Simulation summary

We ran r²SCAN on BeCN₂ (I4̄m2) (at 2.5 GPa) (remark: without LO-TO splitting) and found that its highest zone-center phonon is 2201 cm-1. We ran r2SCAN+rVV10 on Cu₂Ga₂S₃Se (Cm) (remark: without LO-TO splitting) and found that its highest zone-center phonon is 378 cm-1. When the barium strontium niobium oxide Ba₃SrNb₂O₉ (P6₃/m) is calculated with r²SCAN (remark: without LO-TO splitting), the highest zone-center phonon is 807 cm-1. We ran PBEsol on PbZnSSe (P3m1) (remark: without LO-TO splitting) and found that its highest zone-center phonon is 318 cm-1. When the calcium platinum oxide Ca₂Pt₃O₈ (C2/m) is calculated with r²SCAN (remark: without LO-TO splitting), the highest zone-center phonon is 655 cm-1. When the calcium tin ruthenium oxide CaSnRuO₆ (P3̄1c) is calculated with r²SCAN (remark: without LO-TO splitting), the highest zone-center phonon is 686 cm-1. We ran r²SCAN on RbAuSe2O8 (P-1) (remark: without LO-TO splitting) and found that its highest zone-center phonon is 970 cm-1. When SrZnOTe (P6₃mc) is calculated with r²SCAN (remark: without LO-TO splitting), the highest zone-center phonon is 584 cm-1. When the barium strontium hafnium oxide BaSrHf₂O₆ (Fm3̄m) is calculated with SevenNet-l3i5 (machine-learned potential) (remark: without LO-TO splitting), the highest zone-center phonon is 812 cm-1. When PbSiOSe₂ (P2₁2₁2₁) is calculated with PBEsol (remark: without LO-TO splitting), the highest zone-center phonon is 974 cm-1. When BaPTe₃ (P2₁/c) is calculated with r2SCAN+rVV10 (remark: without LO-TO splitting), the highest zone-center phonon is 400 cm-1. When intermetallic MoPtGa (Cmmm) is calculated with PBEsol (remark: without LO-TO splitting), the highest zone-center phonon is 273 cm-1. We ran r2SCAN+U on Ag3Cr(PO4)2 (C2/m) (remark: has imaginary modes; without LO-TO splitting) and found that its highest zone-center phonon is 1118 cm-1. We ran r²SCAN on A15 V₃Pt (Pm3̄n) (remark: without LO-TO splitting) and found that its highest zone-center phonon is 298 cm-1. We ran PBEsol on intermetallic Mg₂Ni (I4/mcm) (remark: without LO-TO splitting) and found that its highest zone-center phonon is 290 cm-1. When Ge3N4 (Fd-3m) is measured, the highest zone-centre phonon is 854 cm⁻¹ (polycrystal, Raman). We ran r²SCAN on Ge3N4 (P31c) (remark: without LO-TO splitting) and found that its highest zone-center phonon is 900 cm-1. We ran r²SCAN on the strontium copper zirconium sulfide Sr₂Cu₂ZrS₅ (C2/m) (remark: without LO-TO splitting) and found that its highest zone-center phonon is 336 cm-1. We ran PET-OMat-S (machine-learned potential) on Ta2RuRh (Fm-3m) (remark: without LO-TO splitting) and found that its highest zone-center phonon is 121 cm-1. When LaSbS₃ (P2₁/c) is calculated with r2SCAN+rVV10 (remark: without LO-TO splitting), the highest zone-center phonon is 364 cm-1. We ran MACE-MPA-0 (machine-learned potential) on Co2Ni2GeSi (P4mm) (remark: without LO-TO splitting) and found that its highest zone-center phonon is 387 cm-1. We ran PBEsol on the silver calcium antimonide Ag₄CaSb₂ (R3̄m) (remark: without LO-TO splitting) and found that its highest zone-center phonon is 166 cm-1. When InMoO₄F (C2/m) (at 1.5 GPa) is calculated with r²SCAN (remark: without LO-TO splitting), the highest zone-center phonon is 998 cm-1. We ran MACE-MPA-0 (machine-learned potential) on beta-W (-2.4% biaxial strain in the (110) plane) (remark: without LO-TO splitting) and found that its highest zone-center phonon is 223 cm-1. When the hafnium molybdenum nickel silicide HfMoNiSi₂ (I4̄m2) (on the lattice of HfCoNiSi2) is calculated with PBEsol (remark: without LO-TO splitting), the highest zone-center phonon is 651 cm-1.